First-principles data

We ran r²SCAN+D4 on the Y2Cu2Se (01-18) surface in R-3m, no. 166 and found that its surface energy is 1.14 J/m².

We ran HSE06 hybrid DFT on Ge3SiO8 in Immm, no. 71 and found that its calculated min. direct gap is 4.47 eV and its calculated energy gap including spin-orbit interaction is 4.47 eV.

When Hf4CoNiP2 in Pm is calculated with r2SCAN meta-GGA, the elastic stiffness constant C11 is 330 GPa, the elastic stiffness constant C12 is 114 GPa, the elastic stiffness constant C13 is 93.4 GPa, the elastic stiffness constant C22 is 280 GPa, the elastic stiffness constant C23 is 128 GPa and the elastic stiffness constant C33 is 256 GPa.

Measurements on MgSe (rock salt, Fm-3m) find a density of 4.21 g/cm³. We ran r2SCAN meta-GGA on magnesium selenide (MgSe) in Pmmn, no. 59 and found that its lattice constant a is 4.220 angstrom, its length of lattice vector b is 12.99 angstrom, its length of lattice vector c is 6.137 angstrom, its crystallographic density Dx is 3.058 g/cm3 and its ⟨dNN⟩ is 2.558 angstrom.

When AgZn7Al12 in R-3, no. 148 is calculated with r2SCAN meta-GGA, the bulk modulus K is 79 GPa.

When Sc2Ag in I4/mmm, no. 139 is calculated with r2SCAN meta-GGA, the crystallographic density Dx is 4.982 g/cm3, the ⟨dNN⟩ is 2.958 angstrom, the lattice constant a is 3.319 angstrom, the length of lattice vector c is 11.97 angstrom and the mean distance between the silver site and the 8 closest atoms is 2.958 angstrom.

When electrons in AlPO4 in P6222 is calculated with HSE06+SOC, the maximum S²σ/τ at 300 K is 3.0 ×10¹⁰ W/(m K² s) and the maximum S²σ/τ at 900 K is 17 ×10¹⁰ W/(m K² s).

When CsMnIrH6 in P4/nmm, no. 129 is calculated with r2SCAN meta-GGA, the maximum local magnetic moment is 3.77 Bohr magnetons, the saturation magnetization is 0.00 T and the energy by which FM order is favored over the best competing order is -26 meV per magnetic atom.

We ran r²SCAN+rVV10 on Sb3AsTe6 in P21/m, no. 11 and found that its enthalpy of formation is -0.06 eV per atom.

When ZrAuAl in P63mc is calculated with r2SCAN meta-GGA, the calculated electronic band gap is 0.00 eV.

When the Rh 3d core level of Sr3YRhO6 in R-3c (reference: rhodium, in space group 225) is calculated with r2SCAN meta-GGA, the binding energy with respect to the top of the valence band is 308.56 eV, the shift in binding energy is 1.36 eV, the core-level binding energy shift due to initial-state effects is -0.45 eV and the screening contribution to the core-level shift is 1.81 eV.

We ran r²SCAN+U on Rb3Pb2CoF9 in P-3m1 and found that its convex hull distance ΔE_hull is 44 meV per atom, its crystallographic density Dx is 5.28 g/cm3 and its E_form (SOC) is -2.616 eV per atom.

When a Pt3Hf/amorphous Al2O3 gate stack is calculated with r2SCAN meta-GGA (remark: a learned potential made the glass), the work function of the metal surface exposed by separating the interface is 4.56 eV and the unrelaxed Wad is 1.70 J/m².

When Li2PbGeS4 in I-42m, no. 121 is calculated with HSE06 hybrid DFT, the calculated min. direct gap is 3.09 eV.

As measured, ZnTe (P63mc) has a band gap of 2.3 eV (nanostructure, micro-photoluminescence of single nanowires at room temperature). We ran HSE06 hybrid DFT on wurtzite ZnTe in P63mc and found that its calculated electronic band gap is 2.25 eV.

When Ti4MoC2N3 in P63/mmc, no. 194 is calculated with r2SCAN meta-GGA, the modulus of rigidity (G) is 195 GPa and the Young's modulus (Y) is 482 GPa.